{"formula": "Ag2CuSnSe4", "sg": "I-42m", "xc": "SevenNet-l3i5 (machine-learned potential)", "elastic stiffness coefficient c44 [GPa]": 16.79, "VRH Poisson's ratio": 0.398, "vL (polycrystal) [km s⁻¹]": 3.349, "S-wave velocity of the polycrystalline material [km s⁻¹]": 1.377, "elastic Debye temperature θD [K]": 155.8}
{"formula": "Hf2Co3Al", "sg": "P63/mmc", "xc": "SevenNet-l3i5 (machine-learned potential)", "elastic stiffness coefficient c44 [GPa]": 15.20, "VRH Poisson's ratio": 0.403, "vL (polycrystal) [km s⁻¹]": 4.466, "S-wave velocity of the polycrystalline material [km s⁻¹]": 1.803, "elastic Debye temperature θD [K]": 250.9}
{"formula": "Ga2Al2N3P", "sg": "P3m1", "xc": "PET-OMat-S (machine-learned potential)", "elastic stiffness coefficient c44 [GPa]": 72.42, "VRH Poisson's ratio": 0.263, "Vickers hardness predicted by an empirical model [GPa]": 11.70, "vL (polycrystal) [km s⁻¹]": 7.544, "S-wave velocity of the polycrystalline material [km s⁻¹]": 4.281, "elastic Debye temperature θD [K]": 601.4}
{"formula": "Sr3Sc2O6", "sg": "I4/mmm", "xc": "rigid-ion Morse (force field)", "elastic stiffness coefficient c44 [GPa]": 33.13, "VRH Poisson's ratio": 0.312, "vL (polycrystal) [km s⁻¹]": 6.157, "S-wave velocity of the polycrystalline material [km s⁻¹]": 3.220, "elastic Debye temperature θD [K]": 430.4}
{"formula": "Ni3Pb", "sg": "P63/mmc", "xc": "EAM (force field)", "remark": "doubtful: it relaxed to a cell whose proportions differ from the given one's by over 8%", "elastic stiffness coefficient c44 [GPa]": 37.21, "VRH Poisson's ratio": 0.430, "vL (polycrystal) [km s⁻¹]": 3.433, "S-wave velocity of the polycrystalline material [km s⁻¹]": 1.204, "elastic Debye temperature θD [K]": 159.9}
{"formula": "AgCuSn2", "sg": "P4/mmm", "xc": "DFT-HSE06", "elastic stiffness coefficient c44 [GPa]": -7.41}
{"formula": "Ca2FeO2F2", "sg": "I4/mmm", "xc": "DFT-HSE06", "elastic stiffness coefficient c44 [GPa]": 29.37, "maximum atom-resolved spin moment [Bohr magnetons]": 3.531, "VRH Poisson's ratio": 0.289, "vL (polycrystal) [km s⁻¹]": 6.854, "S-wave velocity of the polycrystalline material [km s⁻¹]": 3.734, "elastic Debye temperature θD [K]": 526.2}
{"formula": "ordered LiBa0.5Sr0.5Sb", "sg": "P-3m1", "xc": "N12", "elastic stiffness coefficient c44 [GPa]": 28.90, "VRH Poisson's ratio": 0.191, "vL (polycrystal) [km s⁻¹]": 3.731, "S-wave velocity of the polycrystalline material [km s⁻¹]": 2.305, "elastic Debye temperature θD [K]": 247.4}
{"formula": "Zr4C2SbS", "sg": "P-6m2", "xc": "SevenNet-0 (machine-learned potential)", "elastic stiffness coefficient c44 [GPa]": 61.35, "VRH Poisson's ratio": 0.315, "vL (polycrystal) [km s⁻¹]": 5.518, "S-wave velocity of the polycrystalline material [km s⁻¹]": 2.866, "elastic Debye temperature θD [K]": 371.3}
{"formula": "Mg2BiS", "sg": "R-3m", "xc": "SevenNet-l3i5 (machine-learned potential)", "elastic stiffness coefficient c44 [GPa]": 13.49, "VRH Poisson's ratio": 0.350, "vL (polycrystal) [km s⁻¹]": 3.808, "S-wave velocity of the polycrystalline material [km s⁻¹]": 1.829, "elastic Debye temperature θD [K]": 216.1}
{"formula": "ordered Al0.2Ga0.8P0.2As0.8", "sg": "R3m", "xc": "PET-MAD-S 1.6 (machine-learned potential)", "elastic stiffness coefficient c44 [GPa]": 36.69, "VRH Poisson's ratio": 0.242, "Vickers hardness predicted by an empirical model [GPa]": 6.311, "vL (polycrystal) [km s⁻¹]": 5.090, "S-wave velocity of the polycrystalline material [km s⁻¹]": 2.970, "elastic Debye temperature θD [K]": 348.4}
{"formula": "InBSb2", "sg": "R3m", "xc": "SevenNet-l3i5 (machine-learned potential)", "elastic stiffness coefficient c44 [GPa]": 1.14, "VRH Poisson's ratio": 0.419}
{"formula": "Sr2RhPt3Si4", "sg": "P-4m2", "xc": "PET-OMat-S (machine-learned potential)", "elastic stiffness coefficient c44 [GPa]": 62.42, "VRH Poisson's ratio": 0.345, "vL (polycrystal) [km s⁻¹]": 4.339, "S-wave velocity of the polycrystalline material [km s⁻¹]": 2.108, "elastic Debye temperature θD [K]": 267.3}
{"formula": "CoPtNi2Si5", "sg": "P3m1", "xc": "MACE-MPA-0 (machine-learned potential)", "elastic stiffness coefficient c44 [GPa]": 45.18, "VRH Poisson's ratio": 0.385, "vL (polycrystal) [km s⁻¹]": 5.580, "S-wave velocity of the polycrystalline material [km s⁻¹]": 2.414, "elastic Debye temperature θD [K]": 339.1}
{"formula": "NbAs", "sg": "I41md", "xc": "DFT-r2SCAN", "elastic stiffness coefficient c44 [GPa]": 90.15, "VRH Poisson's ratio": 0.267, "vL (polycrystal) [km s⁻¹]": 6.131, "S-wave velocity of the polycrystalline material [km s⁻¹]": 3.459, "elastic Debye temperature θD [K]": 440.5, "measured": "Debye temperature 450 K (Weyl semimetal phase, single crystal, calorimetric, thermal relaxation calorimetry)"}
{"formula": "NaCdCl3", "sg": "R-3", "xc": "MACE-MPA-0 (machine-learned potential)", "elastic stiffness coefficient c44 [GPa]": 8.57, "VRH Poisson's ratio": 0.333, "vL (polycrystal) [km s⁻¹]": 3.423, "S-wave velocity of the polycrystalline material [km s⁻¹]": 1.715, "elastic Debye temperature θD [K]": 193.6}